Simulation summary

PET-MAD-S 1.6 (machine-learned potential) predicts that YAgOS (I-4m2) (at a pressure of 2 GPa) has a softest optical mode frequency at q = 0 (negative if unstable) of -239.7 cm⁻¹.

HSE06, on the structure from r2SCAN+rVV10, of the electrons alone, at long wavelengths predicts that parascandolaite (potassium trifluoromagnesate) has a refractive index from the HSE06 hybrid functional of 1.413 and a HSE06 birefringence of 0.000. In the lab, KMgF3 (Pm-3m) shows a refractive index of 1.392 (at 589 nm).

optB88-vdW gives perovskite Ti<sub>3</sub>AlC (under biaxial strain of -2.25% in the (001) plane) a N(E) within ~0.2 eV of E<sub>F</sub> of 0.618 states/eV per atom.

r2SCAN meta-GGA predicts that MnPd<sub>2</sub>As (I4/mmm) has a ρ of 9.38 g/cc, an energy of cohesion of 3.94 eV per atom and a DOS(E<sub>F</sub>) of 0.525 per eV per atom.

rev-vdW-DF2 gives 2H-MoSSe (P63mc) (-1% biaxial strain in the (0001) plane) a softest optical mode frequency at q = 0 (negative if unstable) of 29.56 cm⁻¹, a κ<sub>l</sub>,avg (300 K) of 41.20 W m-1 K-1, a κ<sub>lat</sub> ⊥ c at 300 K of 60.15 W m-1 K-1, a phonon thermal conductivity along the c-axis at 300 K of 3.295 W m-1 K-1 and a direction-averaged lattice contribution to the thermal conductivity at 300 K with every element isotopically pure of 46.81 W m-1 K-1.

TPSS predicts that a neutral Vac<sub>Ir</sub> center (site 1 of 2) in WIr<sub>3</sub>O<sub>8</sub> (Immm) (24 atoms per supercell) has a N(E) within ~0.4 eV of E<sub>F</sub> of 0.577 states/eV per atom.

r2SCAN+rVV10 predicts that the HgCdO<sub>2</sub>(11-1) surface (C2/m) has an E<sub>vac</sub> − E<sub>VBM</sub> of 5.48 eV.

rSCAN predicts that rock-salt PbSe (Fm-3m) (at 4 GPa) has a mean atomic volume of 27.5 Å^3/atom. Measurements on PbSe (Fm-3m) at ambient pressure find a volume of 28.67 Å³/atom (298 K, diffraction).

DFT (PBEsol) predicts that zinc-blende gallium monophosphide (F-43m) (under biaxial strain of +0.8% in the (001) plane) has a κ<sub>l</sub>,avg (300 K) of 101.1 W m-1 K-1, a κ<sub>lat</sub> ⊥ c at 300 K of 101.9 W m-1 K-1, a phonon thermal conductivity along the c-axis at 300 K of 99.52 W m-1 K-1 and a direction-averaged lattice contribution to the thermal conductivity at 300 K with every element isotopically pure of 112.1 W m-1 K-1. Experimentally, GaP (F-43m) has a thermal conductivity of 0.77 W/(cm K) (300 K, n-type). Experimentally, unstrained GaP (F-43m) has a thermal conductivity of 110 W/(m K) (300 K).

r2SCAN+rVV10 predicts that CaMn<sub>2</sub>P<sub>2</sub> (P-3m1) has a formation energy of -0.98 eV per atom.

SevenNet-l3i5+D3(BJ) (machine-learned potential) predicts that a nanosheet of In<sub>2</sub>SeS (R3m) (2-layer slab) has an energy of cleavage of 0.27 J m⁻².

DFT (PBE) predicts that γ-titanium monoaluminide (P4/mmm) has a N(E) within ~0.2 eV of E<sub>F</sub> of 0.908 states/eV per atom, a ⟨v<sub>F</sub>⟩ of 3.679 10⁵ m/s, a direction-averaged Drude plasma frequency of 4.832 eV, a free-carrier plasma energy in the ab plane of 5.001 eV, a Drude ħω_p (c-axis component) of 4.477 eV and an orientationally averaged ρλ figure of merit of 8.845 10⁻¹⁶ Ω m².

r2SCAN meta-GGA predicts that CsRbPd<sub>2</sub>Te<sub>4</sub> (C222<sub>1</sub>) has a mean atomic volume of 37.3 Å^3/atom.

r2SCAN meta-GGA predicts that LuAuGe (P6<sub>3</sub>mc) (under biaxial strain of +1.5% in the (0001) plane) has a mean atomic volume of 20.3 Å^3/atom. When unstrained LuAuGe (P63mc) is measured, the volume is 19.68 Å³/atom (diffraction).

DFT (PBE) predicts that YMn2Co2 (I4/mmm, tetragonal) has a ρ of 6.89 g/cc, an energy of cohesion of 4.44 eV per atom and a DOS(E<sub>F</sub>) of 0.74 per eV per atom.

GFN1-xTB (tight binding) predicts that AlB<sub>3</sub>N<sub>4</sub> (P-4m2) (under biaxial strain of -2.25% in the (100) plane) has a mean atomic volume of 6.9 Å^3/atom.

vdW-DF3-opt2 gives yttrium oxide iodide (P4/nmm) a ρ of 5.49 g/cc and an energy relative to competing phases of -116 meV per atom.

DFT (PBE) gives an I<sub>Se</sub> center in a sheet of GePtS<sub>2</sub>Se<sub>2</sub> (1 in every 12 substituted) (remark: doubtful: it includes the strain energy of another functional's geometry) a substitutional energy of 0.59 eV.

r2SCAN meta-GGA gives InAuPdSn (P3m1) (cell parameters taken from InAuNiSn) a calculated bandgap energy of 0.00 eV.

DFT (PBE) predicts that AlB<sub>2</sub>N<sub>3</sub> (Cm) ([001] axis strained by +2%, remaining dimensions unchanged) has a static ε<sub>r</sub> of 8.7.

HSE06 hybrid DFT predicts that Ba<sub>2</sub>CuO<sub>2</sub>Cl (R-3m) (uniaxial [0001] strain of +1.5%) has a calculated bandgap energy of 3.98 eV.

r2SCAN+D3(BJ) gives a nanosheet of TiSnS<sub>2</sub>Se<sub>2</sub> (Cm) (2-layer slab) a N(E) within ~0.2 eV of E<sub>F</sub> of 0.185 states/eV per atom.

r2SCAN+rVV10 gives CdSbS<sub>3</sub> (P-1) a formation energy of -0.37 eV per atom.

r2SCAN+rVV10 predicts that dilithium tetrafluoroberyllate (R-3) (remark: without LO-TO splitting) has a highest optical phonon frequency at Γ of 882 cm⁻¹.

DFT (PBEsol) gives In2GeSiO7 (Cm) a mean atomic volume of 12.5 Å^3/atom.

r2SCAN meta-GGA gives YNi2Zn3 (P6/mmm) a r2SCAN square-wire resistivity ρ (w = 8 nm, T = 300 K) of 14.6 micro-ohm cm.

PET-OMat-S (machine-learned potential) predicts that ScBi<sub>2</sub>FeO<sub>6</sub> (R3) (+2.25% equibiaxial strain in (0001), other strain components zero) (remark: not the ground state) has a strain-induced change in total energy of 12.04 meV per atom and a mean in-plane normal stress in the tension-positive convention of 5.856 GPa.

DFT (PBE) gives Ru2GeSi (Fm-3m) a N(E) within ~0.2 eV of E<sub>F</sub> of 0.157 states/eV per atom and a ⟨v<sub>F</sub>⟩ of 8.872 10⁵ m/s.

r2SCAN+rVV10 predicts that tetragonal potassium azide has a mean atomic volume of 15.8 Å^3/atom. As measured, it has a volume of 16.62 Å³/atom (diffraction).

r2SCAN meta-GGA gives the CaPtSi(201) surface (P2<sub>1</sub>3) a work function Φ of 3.84 eV.

r2SCAN+U predicts that ferric niobate (C2/m) has a min(donor d weight at VB edge, acceptor d weight at CB edge) of 10 %.

a symmetry test for piezoelectricity gives B1 baria an abs(d<sub>33</sub>) of 0.0 pC/N, a maximum electromechanical coupling coefficient k_t² of 0.0 %, a largest d<sub>33</sub> over all crystal orientations of 0.0 pC/N, an e<sub>33</sub>,max of 0.00 C m⁻², a max. clamped-film piezoelectric constant e31,f of 0.00 C m⁻² and a g<sub>33</sub>,max of 0 mV m/N.